Crystal; Space group; System; experiment; Theory; Result
KNiO2; P4/nmm; -; -; r2SCAN; E_form -1.16 eV atom⁻¹
V2Ni3Si; P63/mmc; -; -; r2SCAN; "ρ_calc 7.26 g/cm3; energy relative to the most stable decomposition products -10 meV per atom; E_coh 5.09 eV atom⁻¹; density of states at the Fermi level 0.46 per eV per atom"
RbNbF6; Cmcm; -; -; PBE; net magnetic moment μ 0.00 Bohr magnetons per atom
baddeleyite-type NbON; -; (111) face; -; r2SCAN; surface energy per unit area 1.40 J m-2
monoclinic ScOF; P21/c; -; -; r2SCANh; "calculated smallest direct gap 6.18 eV; ρ_calc 3.89 g/cm3; energy relative to the most stable decomposition products -27 meV per atom"
InP; -; [001] axis strained uniaxially by +1.5%; -; Vashishta (force field); "strain energy 1.094 meV per atom; uniaxial stress σ (positive in tension) 0.939 GPa"
Si; -; at 6 gigapascals; Si (Fd-3m) at ambient pressure: volume 20.02 Å³/atom (300 K, diffraction); spline MEAM (force field); volume per atom 18.7 Å3/atom
Pt₃CuAl₈; I4/mmm; -; -; r2SCAN; transport spin polarization (negative if minority spins dominate) 0.0 %
η-AuSn₄; Ccce; -; AuSn4 (Aea2): volume 24.84 Å³/atom (diffraction); LDA; volume per atom 24.3 Å3/atom
BaN2; C2/c; wavelength: 633, thickness: 10; -; r2SCAN+rVV10; "minimum plasma energy over polarizations 1.84 eV; transparency bandwidth above the lowest plasmon energy 0.18 eV; reflectance at 633 nm 60 %; −Re(ε)/Im(ε) at a wavelength of 633 nm 3.26; L* value 81; a* (+ red, − green) -6"
SbOF; Pnma; -; -; r2SCAN; E_form -1.89 eV atom⁻¹
NaVO₃; Cmcm; -; NaVO3 (C2/c): band gap 3.1 eV (powder, 295 K, diffuse reflectance); r2SCAN+U; calculated energy gap 3.20 eV
Cs₂Po; Fm3̄m; -; -; HSE06; calculated smallest direct gap 2.61 eV
TiAg₃; P4/mmm; -; -; EAM (force field); wavenumber of the lowest-lying optical phonon at the Brillouin zone centre (negative if imaginary) 76.92 1/cm
Zr2V3Os; R-3m; -; -; r2SCAN; "ρ_calc 8.81 g/cm3; energy relative to the most stable decomposition products -56 meV per atom; E_coh 5.93 eV atom⁻¹; density of states at the Fermi level 0.92 per eV per atom"
Mg2ZnBN3; R3m; -; -; r2SCAN+rVV10 with independent particles and HSE06's gap, where absorption reaches 1 per μm; optical absorption edge taken at α = 1 μm⁻¹ 2.15 eV
NaNCO; R3m; -; volume 13.93 Å³/atom (diffraction); PBEsol; volume per atom 14.2 Å3/atom
FeScF₆; R3̄; gap: HSE06, wavelength: 589, thickness: 500; -; r2SCAN+U; calculated Kane energy at the minimum direct band gap 0.00 eV
InAl₂As₃; I4̄m2; -; -; PBEsol; me* 0.07 m_0
Ba₂Fe₄Cr₂O₁₁; R3; double counting: following, kelvin: 600; -; PBEsol+DMFT at 600 K, paramagnetic; "DMFT gap in the paramagnetic phase 2.6 eV; largest dynamically screened local magnetic moment along a single axis in the paramagnetic phase (DMFT) 4.7 μB; largest equal-time local moment ⟨m_z²⟩^(1/2) from dynamical mean-field theory (DMFT) 4.71 μB"
CuAu-ordered In₀.₅Ga₀.₅P; -; -; In0.5Ga0.5P (phase not stated): band gap 1.83 eV (p-type); PBE0@PBE; calculated energy gap 2.39 eV
Th2Cu2In; P4/mbm; -; -; r2SCAN; net magnetic moment μ 0.00 Bohr magnetons per atom
LiAgO₂; Imm2; -; -; HSE06; calculated smallest direct gap 2.31 eV
ordered W₀.₅Mo₀.₅O₃; P2₁; -; -; r2SCAN+U; net magnetic moment μ 0.00 Bohr magnetons per atom